First-principles data

* GaP grown in a hydrogen ambient (10^−2 bar, 700 °C, anion share 0.45) with Be at a doping level of 10^17.7 cm⁻³ and given a post-growth anneal at 500 °C: VASP (PBEsol with hybrid band edges) (remark: in holes, at the solubility limit) log10 of the doping limit per cm³ 18.66
* tetragonal HfGeS [No. 129], wavelength: 633, thickness: 10: DFT-r2SCAN least plasma energy over polarisations 1.08 eV, reflectance at 633 nm 42 %, plasmonic quality −ε1/ε2 at 633 nm 0.00, lightness L* 72, redness a* 0.00, yellowness b* -1
* calcite-type scandium borate: DFT-PBEsol volume 10.0 Å³/atom; vs measured: volume 9.93 Å³/atom (diffraction)
* RuAgPt2 [P3m1]: DFT-PBEsol density of states within about 0.2 eV of the Fermi level 1.137 states/eV per atom, mean Fermi velocity 3.245 10⁵ m/s, Drude plasma energy (mean over directions) 5.352 eV, Drude plasma energy (in the basal plane) 5.874 eV, Drude plasma energy (along c) 4.114 eV, resistivity times mean free path, ρλ (mean over directions) 7.487 10⁻¹⁶ Ω m²
* wurtzite InSb [P63mc]: HSE06+D3 calculated least direct gap 0.62 eV, calculated band gap with spin-orbit coupling 0.36 eV, density 5.88 g/cm³, energy above competing phases 11 meV/atom; vs measured: InSb (sphalerite, F-43m): band gap 0.18 eV (at Γ), density 5778 kg/m³; InSb (zincblende, F-43m): band gap 0.18 eV (298 K)
* hexagonal LiAgCl2 [No. 186]: PET-MAD, harmonic (on a structure that the potential relaxed and DFT didn't) lowest optical phonon at Γ (negative if imaginary) by a learned potential 35 cm⁻¹, highest phonon at Γ without the LO shift by a learned potential 361 cm⁻¹, lowest phonon among the waves that double the cell (negative if imaginary) by a learned potential 20 cm⁻¹, most imaginary phonon (negative, or 0 if there is none) by a learned potential 0 cm⁻¹, top of the phonon spectrum by a learned potential 361 cm⁻¹, mean phonon frequency by a learned potential 139 cm⁻¹
* delta-AuSn [P63/mmc], at 4 GPa: PBEsol+D3(BJ) density of states within about 0.2 eV of the Fermi level 0.313 states/eV per atom, mean Fermi velocity 11.61 10⁵ m/s
* tetragonal FeAuS2 [No. 122]: DFT-r2SCAN density 6.48 g/cm³, energy above competing phases 101 meV/atom, cohesive energy 3.79 eV/atom